At the Boltzmann equation in PET-MAD, on a structure that the potential relaxed and DFT didn't level, ZnSO₄ (No. 63) (temperature: 300) shows a coherence (tunnelling) conductivity normalised to total κ_L at 300 K (BTE, MLIP force constants) of 11.36 %, a Γ_4ph/Γ_total of heat-carrying modes (300 K, BTE, ML potential) of 13.1 %, a phonon mean free path at which the normalized cumulative κ_L reaches 0.5 (BTE with an MLFF, T = 300 K) of 8.3 nm, an a-axis lattice thermal conductivity at 300 K (BTE, machine-learned potential) of 3.48 W/mK, a lattice thermal conductivity κ_b at 300 K from BTE calculations with an ML potential of 2.90 W/mK and a c-axis phonon thermal conductivity κ_ph at T = 300 K (Boltzmann transport equation, MLFF) of 2.15 W/mK.
At the r²SCAN+rVV10 level, CdSnSbAs (R3m) shows a formation enthalpy of -0.10 eV atom⁻¹.
According to r²SCAN+rVV10 shifted to the HSE06 gap, C₁₆H₁₄O₆ (No. 32) has a lowest photon energy with direct absorption coefficient α_dir ≥ 1 μm⁻¹ of 3.43 eV, a calculated absorption onset relative to the band gap of 0.00 eV, a lowest photon energy with direct absorption coefficient α_dir ≥ 10 μm⁻¹ of 3.48 eV, an α_dir(589 nm) of 0.00 per μm and a photovoltaic efficiency limit of a 0.5 μm film from direct optical transitions of 1.6 %.
At the HSE06 level, Fe3Se4 (P-1) shows a calculated band gap of 0.00 eV. In experiments on Fe3Se4 (C2/m), the band gap is 0 eV (metallic, no gap).
At the r²SCAN + SOC level, p-type transport in Mg₄TeSe₂S (No. 115) shows a thermopower S with 1e+18 carriers/cm³ at 600 K of 716 uV/K, a thermopower S with 1e+19 carriers/cm³ at 600 K of 518 uV/K, a thermopower S with 1e+20 carriers/cm³ at 600 K of 320 uV/K and a thermopower S with 1e+21 carriers/cm³ at 600 K of 120 uV/K.
According to r2SCAN, BaSrGa₄O₈ (No. 44) has a phonon contribution to the Helmholtz free energy (T = 50 K) of 63 meV atom⁻¹, a phonon contribution to the Helmholtz free energy (T = 100 K) of 60 meV atom⁻¹, a phonon contribution to the Helmholtz free energy (T = 200 K) of 49 meV atom⁻¹, a phonon contribution to the Helmholtz free energy (T = 298 K) of 29 meV atom⁻¹, a phonon contribution to the Helmholtz free energy (T = 600 K) of -68 meV atom⁻¹ and a phonon contribution to the Helmholtz free energy (T = 1000 K) of -252 meV atom⁻¹.
According to r²SCAN+rVV10, Cs₃Au₂I₇ (No. 139) has a formation enthalpy of -0.94 eV atom⁻¹.
According to r2SCAN, Sc₈P₃Te₃S (No. 166) has a volume-normalized absorption cross section of a small nanosphere in water (400–700 nm) of 16 μm²/μm³ and a volume-normalized absorption cross section of a small nanosphere in water (700–1350 nm) of 11 μm²/μm³.
According to r2SCAN, the BePO₂N (100) surface (No. 9) has a surface formation energy of 1.09 J/m2.
According to PBEsol+D3(BJ), the CuAlSe₂ (101) surface (No. 84) (16.7 Å film) (remark: doubtful: it includes the strain energy of another functional's geometry) has a surface formation energy of 0.58 J/m2.
According to r²SCAN+U, CuNiHfO₄ (No. 7) has a cell volume per atom of 10.8 A^3/atom.
According to HSE06, Ag₅Te₂Se (No. 15) has a calculated band gap of 0.00 eV.